crystal	space group	case	functional	remark	theoretical band-gap energy [eV]	expt.
ZnMn4Se8	#216	-	HSE06	-	0.0	-
Al2SeS2	#109	-	HSE06	-	3.9	-
NaLa(SeO3)2	#14	-	HSE06	-	5.0	-
FrTlI2	#166	-	HSE06	-	3.7	-
SrAuS2	C2/m	-	MGGAC	-	1.1	-
CaMgSc4O8	#160	-	HSE06	-	5.7	-
BeZn3S4	#160	uniaxial [1-100] strain of +1.6%	PBE0	-	4.4	-
Ho3Si3O10F	#14	-	HSE06	4f levels left out	7.0	-
NaLiPuBr6	#163	-	HSE06	-	2.0	-
Au2HgSiSTe3	#8	-	sX-LDA	-	0.6	-
MoP2	#227	-	TPSS	-	0.0	MoP2 (orthorhombic Cmc21): band gap 0 eV (metallic, no gap)
Al4AsSb3	#25	using the Ga4AsSb3 cell parameters	rMS-RPBEl	-	1.1	-
Zr2PbGeS6Se2	#8	+1% (100) biaxial strain	HISS	-	1.4	-
ZrGeSi	Cmcm	no spin	r2SCAN	-	0.0	-
V3S4	#12	-	HSE06	-	0.3	-
Sc2Si2O7	#96	-	HSE06	-	6.6	-